- RbFeBeAs₂ [#59]: r²SCAN+rVV10 mass per unit volume 4.66 g cm⁻³, energy above the lowest-energy combination of other phases 42 meV per atom, cohesion energy 3.54 eV per atom, N(EF) 0.28 per eV per atom
- K [#229]: DFT (LDA) volume 58.6 Å³/atom; vs measured: volume 72.23 Å³/atom (78 K, diffraction)
- Na₅CuO₂S [#123]: DFT-r2SCAN heat of formation -1.27 eV per atom
- ZnAl2S4 [Pc]: r²SCANh computed minimum direct energy gap 4.53 eV, mass per unit volume 2.79 g cm⁻³, energy above the lowest-energy combination of other phases 7 meV per atom; vs measured: ZnAl2S4 (wurtzite, P63mc): density 2.727 g/cm³ (calculated from lattice parameters)